First-principles data

Compound & Space group & System & lab value & Functional & Remark & Result \\
\hline
AsNi$_7$P$_2$ & I4/mmm & - & - & r2SCAN & - & plasma frequency 3.99 eV; rms Fermi velocity 3.12 ×10⁵ m/s; resistivity times mean free path 10.6 ×10⁻¹⁶ Ω m²; lowest plasma frequency 2.10 eV; highest plasma frequency 4.66 eV; resistivity times mean free path along best axis 7.74 ×10⁻¹⁶ Ω m² \\
Ag$_2$AlBO$_4$ & I-4 & temperature: 600 K & - & r2SCAN & - & frequency below which heat is carried (50%) 125 cm-1; frequency below which heat is carried (90%) 443 cm-1 \\
BiSe$_2$ & C2/m & - & - & r2SCAN+rVV10 shifted to the HSE06 gap & - & refractive index at 589 nm (along b) 4.41; refractive index at 589 nm (at 52° from c) 4.45; refractive index at 589 nm (at 15° from a) 4.89 \\
Pt$_2$RhSc$_4$Zn & R-3m & - & - & PBEsol & - & bulk modulus 133 GPa \\
crystalline Ni3Nb on amorphous Al2O3 with 2 O/nm² between them & - & - & - & r2SCAN & a learned potential made the glass & work function of the parted electrode 4.721 eV; unrelaxed work of separation 2.859 J/m² \\
diamond cubic Si & - & substitutional Ge, defect formation energy minimized over growth conditions & - & r2SCAN with HSE06 band edges & - & formation energy with Fermi level in mid gap 0.06 eV \\
Ag$_3$Au$_2$Zn$_8$ & R-3m & - & - & r2SCAN & - & states at the Fermi level per eV per atom of its element (Ag 4d) 0.035; states at the Fermi level per eV per atom of its element (Au 5d) 0.054; states at the Fermi level per eV per atom of its element (Zn 3d) 0.005 \\
MoO$_4$Sn & I4$_1$md & - & - & r2SCAN & - & mean phonon frequency 371 cm-1; Debye temperature of the mean phonon frequency 712 K; widest phonon gap 56 cm-1; zero point energy 69.0 meV/atom; isochoric specific heat at 298 K 0.405 J/(g K) \\
K2S2O5 & P21/m & - & volume 17.50 Å³/atom (diffraction) & r2SCAN+rVV10 & - & volume 16.9 Å³ per atom \\
ordered W$_{0.5}$Mo$_{0.5}$Se$_2$ & P-6m2 & carriers: electrons, per-atom: 0.05 & - & r2SCAN & - & superconducting temperature with 0.05 electrons per atom in r2SCAN 1.0 K; superconducting temperature by anisotropic theory with 0.05 electrons per atom in r2SCAN 1.0 K; electron-phonon coupling λ with 0.05 electrons per atom in r2SCAN 0.43; logarithmic mean energy of the phonons that couple with 0.05 electrons per atom in r2SCAN 14.9 meV \\
AgAlHg$_2$Te$_4$ & I-42m & - & - & PET-OMat-S (machine-learned potential) & - & lowest optical phonon at the zone centre (negative if imaginary) 23.70 cm⁻¹ \\
Ba3SrO4 & Cmmm & electrons & - & HSE06 + spin-orbit coupling & - & Seebeck coefficient at 900 K (doping 1e+18 per cm³) -652 μV/K; Seebeck coefficient at 900 K (doping 1e+19 per cm³) -454 μV/K; Seebeck coefficient at 900 K (doping 1e+20 per cm³) -262 μV/K; Seebeck coefficient at 900 K (doping 1e+21 per cm³) -101 μV/K \\
ordered FrBr$_{0.5}$Cl$_{3.5}$ & I4/mmm & - & - & r2SCAN+rVV10 & - & volume 32.2 Å³ per atom \\
Al$_3$Co$_3$Si & R-3m & - & - & HISS & - & transverse speed of sound in a polycrystal 4.298 km/s; elastic Debye temperature 618.6 K \\
ordered ZrI$_{0.5}$Cl$_{2.5}$ & Amm2 & - & - & r2SCAN+rVV10 & - & electron effective mass 2.40 electron masses \\
O$_8$P$_2$SnSr & C2/c & - & - & r2SCAN & - & bulk over shear modulus 1.62; longitudinal sound speed 5.76 km/s; transverse sound speed 3.35 km/s; mean sound speed 3.72 km/s; Debye temperature 466 K; minimum lattice thermal conductivity 1.2 W/(m K) \\